Simulation summary

monoclinic NaNbN₂ in P2/c / hybrid DFT (HSE06) / theoretical smallest direct gap: 2.67 eV
hexagonal La2O3 in P-3m1 / RPBE / theoretical VBM–CBM gap: 3.97 eV [expt.: band gap 6.0 eV]
Fe2V4O13 in P-1 / DFT-PBEsol / density ρ: 2.44 g cm⁻³ [expt.: Fe2V4O13 (phase not stated): density 3.12 g/cm³ (crystalline phase)]
monoclinic EuAs₂O₄ in C2/m / DFT (r2SCAN) / largest local moment: 6.64 μB / magnetic polarization J: 0.00 T / energetic preference for ferromagnetism over the lowest-lying alternative ordering: -1 meV per magnetic atom
Ga in Cmce / DFT-PBEsol / V/N: 19.1 Å³/atom [expt.: volume 19.47 Å³/atom (diffraction)]
MgAg4 in I4/m / DFT-PBEsol / resistivity of a square wire of width 8 nm at 300 K: 12.9 μΩ cm
tetragonal TlTcO₄ / r2SCAN+rVV10 / theoretical VBM–CBM gap: 2.21 eV
SiC: 4H-SiC with 2 Al, 1 C and 1 N added, and 2 Si removed, in charge state −2, structure 201c88 / PBEsol / net change in energy since the start: -0.80 eV